Values from experiment

[measured] C3H4N2SCl (P21/c, Z = 4, 298 K, diffraction): unit cell volume = 530 Å³
[measured] Ba3U2As4O19 (C2/c, 112 atoms per cell, 293 K, diffraction): unit cell volume = 1760 Å³
[measured] S (rhombohedral S6 (cyclo-S6), R-3, hexagonal axes, 18 atoms per cell, single crystal, 183 K, X-ray diffraction): unit cell volume = 424 Å³
[measured] Ag2Yb3 (U3Si2 type, P4/mbm, Z = 2, X-ray diffraction): unit cell volume = 285 Å³
[measured] UHg2 (AlB2 type, P6/mmm, Z = 1): unit cell volume = 69 Å³
[measured] MgCr2O4 (Cmcm, 28 atoms per cell, powder, X-ray diffraction): unit cell volume = 262 Å³
[measured] InCuSe2 (I-42d, Z = 4, diffraction): unit cell volume = 389 Å³
[measured] PbS (Fm-3m, 8 atoms per cell): unit cell volume = 209 Å³
[measured] Co2FeGa (Fm-3m, 16 atoms per cell, powder X-ray diffraction): unit cell volume = 190 Å³
[measured] C8H5ClN2O6 (P-1, Z = 2, 93 K, diffraction): unit cell volume = 499 Å³
[measured] KF (rocksalt, Fm-3m, Z = 4): unit cell volume = 151 Å³
[measured] TlReO4 (β, H0_4 type, I41/a, 24 atoms per cell, 400 K): unit cell volume = 445 Å³
[measured] EuTiO3 (Pm-3m, Z = 1, 295 K, laboratory powder XRD): unit cell volume = 60 Å³
[measured] LaInO3 (Pnma, Z = 4, 295 K, X-ray diffraction): unit cell volume = 279 Å³
[measured] NaFe3H6S2O14 (R-3m, hexagonal axes, Z = 3, diffraction): unit cell volume = 769 Å³
[measured] NiSe (sederholmite, nickeline type, P63/mmc, Z = 2): unit cell volume = 62 Å³
[measured] As (R-3m, hexagonal axes, 6 atoms per cell, 299 K, diffraction): unit cell volume = 129 Å³
[measured] Er2InRu (P4/mmm, 4 atoms per cell, 293 K, diffraction): unit cell volume = 89 Å³
[measured] Cu3Au (Cu3Au I, Pm-3m, 4 atoms per cell, single crystal, 298 K, X-ray diffraction): unit cell volume = 53 Å³
[measured] LuTe (NaCl type, Fm-3m, 8 atoms per cell, 298 K): unit cell volume = 211 Å³
[measured] RbTbS2 (α-NaFeO2 type, R-3m, hexagonal axes, Z = 3, X-ray diffraction): unit cell volume = 327 Å³
[measured] SrPt5 (P6/mmm, 6 atoms per cell, quoted from Pearson's handbooks): unit cell volume = 110 Å³
[measured] MoS2 (3R, R3m, hexagonal axes, Z = 3): unit cell volume = 160 Å³
[measured] GaTeCl (Pnnm, Z = 4, diffraction): unit cell volume = 346 Å³
[measured] C6H4O2N2S (P21/c, 60 atoms per cell, 100 K, diffraction): unit cell volume = 705 Å³
[measured] U2Pt2In (tetragonal U3Si2-type, P4/mbm, 10 atoms per cell, ceramic, diffraction): unit cell volume = 218 Å³
[measured] Li (R-3m, hexagonal axes, 9 atoms per cell, 20 K, diffraction): unit cell volume = 190 Å³
[measured] KF (NaCl structure, Fm-3m, Z = 4, 298 K): unit cell volume = 153 Å³
[measured] Mg2Si (fluorite, Fm-3m, 12 atoms per cell, X-ray powder diffraction): unit cell volume = 261 Å³
[measured] TaC (Fm-3m, 8 atoms per cell, X-ray diffraction): unit cell volume = 88 Å³
[measured] Sm3Fe5O12 (garnet, Ia-3d, Z = 8, X-ray diffraction): unit cell volume = 1970 Å³
[measured] Mn3O4 (hausmannite, I41/amd, 28 atoms per cell): unit cell volume = 314 Å³